Calculated properties

cotunnite hafnium dioxide (Pnma) (+2% uniaxial deformation along [010], cell otherwise fixed) was studied in HSE06 hybrid DFT, where its computed electronic band gap equals 5.12 eV. When unstrained HfO2 (phase not stated) is measured, the band gap is 5.55 eV.
Within HSE06 hybrid DFT, KNH$_4$O (C2/m) is found to have a computed electronic band gap of 5.66 eV.
the Si$_3$Ge(110) [diamond structure (100)]/In$_2$S$_3$(001) interface was studied in r2SCAN+rVV10 with HSE06 band edges, where its valence band lineup (Si$_3$Ge measured from In$_2$S$_3$) equals 1.50 eV and its conduction band lineup (Si$_3$Ge measured from In$_2$S$_3$) equals 0.394 eV.
BiGaBa$_2$As (P2$_1$/m) was studied in r2SCAN+rVV10, where its CIE L* equals 63, its a* (CIELAB colour) equals 1, its CIELAB b* equals -6 and its C*$_{ab}$ equals 7.
Within r2SCAN+rVV10, Bi$_3$Zn$_2$Ba$_2$ (Cmcm) is found to have an ε$_2$^inter(3 eV) of 15 and an ε$_2$^inter(5 eV) of 6.2.
FeMnTaGe (F-43m) was studied in r2SCAN meta-GGA, where its mean LO phonon frequency ω$_{LO}$ equals 42 meV.
PaMn$_3$Na$_4$Se$_8$ (R-3m) was studied in r2SCAN meta-GGA, where its average volume per atom equals 23.1 Å3/atom.
Within r2SCAN meta-GGA, PtRu$_2$ (I4/mmm) is found to have a bulk modulus K of 306 GPa.
Within r2SCAN meta-GGA, AuRhCa$_2$N (P4/mmm) is found to have an ε$_2$^inter(0.5 eV) of 8.0, an ε$_2$^inter(0.75 eV) of 6.3, an ε$_2$^inter(1 eV) of 10, an ε$_2$^inter(1.25 eV) of 19, an ε$_2$^inter(1.5 eV) of 20 and an ε$_2$^inter(2 eV) of 13.
AuMo$_4$GeC$_2$ (P-6m2) (-0.8% strain applied along the [11-20] axis) was studied in DFT (PBEsol), where its average volume per atom equals 13.3 Å3/atom.
Within r2SCAN meta-GGA, SrAu4Al (Cmcm) is found to have a ratio of absorption cross-section to particle volume for a small sphere suspended in water at wavelengths of 400 to 700 nm of 25 μm²/μm³ and a ratio of absorption cross-section to particle volume for a small sphere suspended in water at wavelengths of 700 to 1350 nm of 2.8 μm²/μm³.
SnCuF$_6$ (P-1) (-3% strain applied along the [010] axis) was studied in DFT (PBEsol), where its average volume per atom equals 13.3 Å3/atom. Experiment gives unstrained SnCuF6 (P-1) a volume of 13.44 Å³/atom (diffraction).
HfTiS6 (Pm) was studied in r2SCAN+rVV10, where its exfoliation energy normalised by in-plane area equals 21.7 meV/Å², its energy of exfoliation equals 48 meV/atom, its vacuum level difference between the two sides of the monolayer equals 0.29 eV and its monolayer thickness between outermost atomic centers equals 5.77 angstrom.
Within HSE06 hybrid DFT, Os replacing Ta in amorphous Ta$_{28.57}$O$_{71.43}$ (at.%) (site-averaged) (remark: this method missed its lab check; a learned potential made the glass) is found to have a vertical (Franck–Condon) +1 → 0 transition level above the VBM of 3.26 eV, a vertical trap depth below the conduction band edge for q = +1 → 0 of 1.62 eV, a vertical (Franck–Condon) 0 → +1 transition level above the VBM of 1.06 eV, a vertical trap depth below the conduction band edge for q = 0 → +1 of 3.83 eV, a vertical (Franck–Condon) 0 → -1 transition level above the VBM of 3.95 eV and a vertical trap depth below the conduction band edge for q = 0 → -1 of 0.94 eV.
Within SevenNet-l3i5 (machine-learned potential), AlInSe$_2$ (C2/c) (remark: doubtful: it relaxed to a cell whose proportions differ from the given one's by over 8%) is found to have a G$_H$ of 8.76 GPa, a VRH Young's modulus of 21.62 GPa, an isotropic Poisson ratio (VRH) of 0.234, a longitudinal sound velocity v$_l$ (polycrystalline) of 2.372 km/s, an aggregate shear-wave velocity V$_S$ of 1.397 km/s and a θ$_D$ from elastic constants of 152.3 K.
Within r2SCAN0, double perovskite strontium aluminum niobate is found to have a high-frequency dielectric constant ε$_∞$ of 3.84, a min. optical phonon freq. (Γ point) of 68 1/cm and a frequency of the highest optical mode at the Γ point (LO–TO splitting included) of 885 1/cm.
C$_8$H$_6$Br$_2$CdN$_4$(001) surface (Cmcm) (Br-terminated, with CdC$_8$N$_4$H$_6$ beneath, from the bulk band edges) was studied in r2SCAN+rVV10, where its VBM depth below vacuum equals 7.16 eV.
Rh2O3(II)-type iron sesquioxide (Pbcn) was studied in r2SCAN meta-GGA, where its magnetization M equals 0.00 μ_B/atom. When Fe2O3 (γ (cubic, spinel type), Fd-3m) is measured, the saturation moment per atom is 0.478 μB (at saturation).
InMg$_2$CuS$_4$ (I-42m) was studied in r2SCAN meta-GGA, where its magnitude of e²qQ/h at the Mg site equals 0.426 MHz, its highest ν$_{NQR}$(Mg) equals 0.128 MHz, its V$_{zz}$(In) equals 0.75 ×10²¹ V/m², its EFG asymmetry (In) equals 0.00, its magnitude of e²qQ/h at the In site equals 14.1 MHz and its highest ν$_{NQR}$(In) equals 2.35 MHz.
BaMgPt2Si2 (P-3m1) was studied in r2SCAN meta-GGA, where its Ba 5p orbital occupancy per atom equals 6.0, its barium 5p band centre (filled states only, Fermi level at zero) equals -13.61 eV, its Pt 5d orbital occupancy per atom equals 9.1, its platinum 5d band centre (filled states only, Fermi level at zero) equals -3.87 eV, its Si 3p orbital occupancy per atom equals 3.3 and its silicon 3p band centre (filled states only, Fermi level at zero) equals -3.48 eV.
CaI$_2$(0001) deposited on Ca$_2$AsI(10-11), coincidence cell 2 was studied in r2SCAN+rVV10, where its ideal work of separation equals 0.143 J/m^2, its minimum atom–atom distance between film and substrate equals 3.61 angstrom and its interface dipole potential step ΔV equals -0.396 eV.
Within r2SCAN+D3(BJ)-ATM, CdLi$_2$I$_4$ (P-42m) ((001) biaxial strain, ε = -1.2%) is found to have a lowest optical phonon frequency at Γ (imaginary shown as negative) of 39.03 1/cm, an average ε$_∞$ of 3.589, a direction-averaged n(0) of 1.895 and a birefringence Δn (n$_e$ − n$_o$) of 0.000.
Within r2SCAN+rVV10, titanium monotelluride (TiTe) (P4/nmm) is found to have a total DOS at the Fermi energy calculated with SOC of 0.46 per eV per atom.
Within r2SCAN meta-GGA, Hf2IrSi2 (Immm) is found to have an average imaginary part of the interband relative permittivity (800–2500 nm) of 33.
Hf$_2$ScYP$_4$ (P2/m) was studied in HSE06 hybrid DFT, where its average DOS within approximately ±0.4 eV of the Fermi level equals 0.278 states/eV per atom.
The (0001) surface of Ba3YIr2O9 (P63/mmc) (ending in half a plane of Y over BaO3) was studied in r2SCAN meta-GGA, where its outward displacement of the outermost Y atoms relative to the slab centre equals -0.21 angstrom.
UInLiSe$_3$ (P2$_1$/m) was studied in r2SCAN+rVV10, where its computed minimum vertical gap between the valence and conduction bands equals 0.75 eV and its computed band gap in the presence of spin-orbit coupling equals 0.48 eV.
Within r2SCAN meta-GGA, Sr$_4$Ge$_5$Si$_2$ (P2/m) is found to have a modulus of elasticity in shear of 33.8 GPa, a Young's modulus (Y) of 82.3 GPa, a Poisson's ratio (μ) of 0.22, a crystallographic density D$_x$ of 4.60 g/cm3, an incompressibility K of 48.7 GPa and an A^U of 0.06.
Within r2SCAN+rVV10 with HSE06 band edges, Zn at an interstitial site in indium(III) phosphide (InP) (in the growth environment that most promotes this defect) (remark: further charges may be stable) is found to have a formation energy at the VBM for charge state +2 of -0.05 eV.
The (110) facet of molybdenum(V) oxide (Mo$_2$O$_5$) (I-4) was studied in r2SCAN meta-GGA, where its work function φ equals 5.11 eV.
RaCs$_4$Cl$_6$ (R-3c) was studied in r2SCAN+rVV10, where its V$_{zz}$(Ra) equals -1.22 ×10²¹ V/m², its EFG asymmetry (Ra) equals 0.00, its V$_{zz}$(Cl) equals 0.71 ×10²¹ V/m², its EFG asymmetry (Cl) equals 0.89, its magnitude of e²qQ/h at the Cl site equals 1.41 MHz and its highest ν$_{NQR}$(Cl) equals 0.790 MHz.
SnCdAg$_2$STe$_3$ (Cm) (-3% strain applied along the [010] axis) was studied in evGW0@r2SCAN, where its computed lowest direct band-gap energy E$_{dir}$ equals 0.541 eV.